Computed values

According to MACE-MPA-0 (machine-learned potential), AgIr2Sn2 in P-3m1, trigonal has a bulk modulus of 123 GPa.
At the r2SCAN+rVV10 shifted to the HSE06 gap level, C18H48Si4Sn in R3, rhombohedral shows an absorption threshold for vertical transitions at α = 1 μm⁻¹ of 5.50 eV, a calculated offset of the absorption onset above the band gap of 0.12 eV, an absorption threshold for vertical transitions at α = 10 μm⁻¹ of 5.74 eV, a direct-transition absorption coefficient α(589 nm) of 0.00 per μm and an ideal solar cell efficiency η (thickness L = 0.5 μm, direct absorption) of 0.0 %.
According to DFT (LDA), nickel disilicide in Pnnm, orthorhombic has an E_f of -0.32 eV/atom. As measured, NiSi2 (CaF2 type, Fm-3m) has a formation enthalpy of -20.7 kcal/mol.
According to DFT (r2SCAN), CaPtAl4 in Pmma has an E_f of -0.65 eV/atom.
According to r2SCAN+U+rVV10, Cl6CrKSc in C2/c, monoclinic has a m_e* along b of 22 m0 and an electron mass in a direction 19° away from the perpendicular to the b–c plane of 32 m0.
According to r2SCAN+D3(BJ), a sheet of W2MoS6 in Cm (2 layers) has an average nearest-neighbour interatomic distance of 2.403 Å, a distance between the outermost atomic planes of 9.315 Å and an average interlayer spacing of 6.199 Å.
According to WC, ordered Hg0.5Zn0.5Te in P-4m2, tetragonal (+3% (001) biaxial strain, out-of-plane dimension fixed) has a calculated E_gap of 0.00 eV.
According to DFT (r2SCAN), In10GaSn4 in I4/m has an interband ε_2 at 3 eV of 11 and an interband ε_2 at 5 eV of 2.1.
At the DFT (LDA) level, As2La6SbTe3 in C2/m, monoclinic (remark: doubtful: it includes the strain energy of another functional's geometry) shows a formation energy referenced to the P4/mmm phases of La2AsTe and La2SbTe of -1.542 meV atom⁻¹.
At the DFT (r2SCAN) level, Cs2O6PaU in Fm-3m, cubic shows a net magnetization of 0.10 μ_B/atom.
According to DFT (r2SCAN), Sr2MgCrN4 in Pmmn (remark: elastically unstable) has a C11 of 197 GPa, a C12 of 45.1 GPa, a C13 of 50.5 GPa, a C22 of 174 GPa, a C23 of 80.0 GPa and a C33 of 191 GPa.
At the r2SCAN+U shifted to the HSE06 gap level, nickelous sulfate in Pnma, orthorhombic shows a refractive index in the long-wavelength limit of 1.72, an ε_∞ of 2.96, a real refractive index (589 nm) of 1.74, an optical birefringence (λ → ∞) of 0.030, a birefringence at 589 nm of 0.032 and an Abbe value of 56. As measured, NiSO4 (Cmcm) has a refractive index of 1.695 (powder, at 589 nm, least principal value, grain immersion in white light).
According to r2SCAN+rVV10, BaSrS2 in R-3m has an energy above the convex hull of 13 meV atom⁻¹, a cohesive energy of 5.04 eV/atom and a mass per unit volume of 4.02 g/cc.
At the DFT (r2SCAN) level, CsF11Sb2 in P21/c, monoclinic shows a calculated smallest direct band-gap energy E_g,dir of 5.72 eV and a calculated band gap in the presence of spin-orbit coupling of 5.73 eV.
At the DFT (r2SCAN) level, ordered BaMgSn0.5Si0.5 in P4mm, tetragonal shows a main component V_zz of the EFG tensor at Mg of 0.20 ×10²¹ V/m², an EFG asymmetry parameter η at the Mg site of 0.30, an absolute value of the nuclear quadrupole coupling constant of magnesium of 0.968 MHz, a maximum magnesium nuclear quadrupole resonance (NQR) frequency of 0.285 MHz, a main component V_zz of the EFG tensor at Sn of 4.76 ×10²¹ V/m² and an EFG asymmetry parameter η at the Sn site of 0.00.
According to r2SCAN with HSE06 band edges, the In_Al defect in ordered CuIn0.5Al0.5Se2 in I-42m, tetragonal (under the most favorable growth conditions for the defect) has a formation energy for E_F in the middle of the band gap of 0.08 eV.
At the r2SCAN+rVV10 level, BaHg3Sb in I4mm shows an interband ε_2 at 0.5 eV of 5.7, an interband ε_2 at 0.75 eV of 12, an interband ε_2 at 1 eV of 39, an interband ε_2 at 1.25 eV of 26, an interband ε_2 at 1.5 eV of 19 and an interband ε_2 at 2 eV of 22.
At the DFT (r2SCAN) level, KNa2P3O6N3H3·2H2O in P-1 shows a r2SCAN band gap without spin-orbit coupling of 5.63 eV.
At the DFT (r2SCAN) level, LaAlO3 in Cmcm shows a C11 of 170 GPa, a C12 of 65.0 GPa, a C13 of 101 GPa, a C22 of 176 GPa, a C23 of 102 GPa and a C33 of 225 GPa.
According to DFT (r2SCAN), RhZn4Zr5 in P4/mmm, tetragonal has an absorption cross section per particle volume (C_abs/V) for a small sphere immersed in water, 400 to 700 nm of 15 μm²/μm³ and an absorption cross section per particle volume (C_abs/V) for a small sphere immersed in water, 700 to 1350 nm of 4.6 μm²/μm³.
According to DFT (r2SCAN), B3Ba5CNO9 in C2221, orthorhombic has a Ba 5p orbital occupancy per atom of 5.9, an occupied Ba 5p band centre relative to the VBM of -10.86 eV, a B 2p orbital occupancy per atom of 1.1, an occupied B 2p band centre relative to the VBM of -3.79 eV, a C 2p orbital occupancy per atom of 2.5 and an occupied C 2p band centre relative to the VBM of -3.46 eV.
According to DFT (r2SCAN), Hf2ZrPd4As4 in Pm has a C11 of 177 GPa, a C12 of 104 GPa, a C13 of 90.0 GPa, a C22 of 202 GPa, a C23 of 113 GPa and a C33 of 244 GPa.
At the r2SCAN+rVV10 shifted to the HSE06 gap level, PHSF2 in P21/c shows a refractive index in the long-wavelength limit of 1.71, an ε_∞ of 2.93, a real refractive index (589 nm) of 1.74, an optical birefringence (λ → ∞) of 0.206, a birefringence at 589 nm of 0.226 and an Abbe value of 33.
According to r2SCAN with HSE06 band edges, the Al_P defect in Al2Ca3P4 in C2/c, monoclinic (on the 8f position with (x, y, z) = (0.11, 0.33, 0.48)) (remark: further charges may be stable) has a transition level ε(0/1-) measured from the VBM of 0.98 eV, a transition level ε(0/1-) measured down from the CBM of 0.95 eV, a transition level ε(1-/2-) measured from the VBM of 1.54 eV and a transition level ε(1-/2-) measured down from the CBM of 0.38 eV.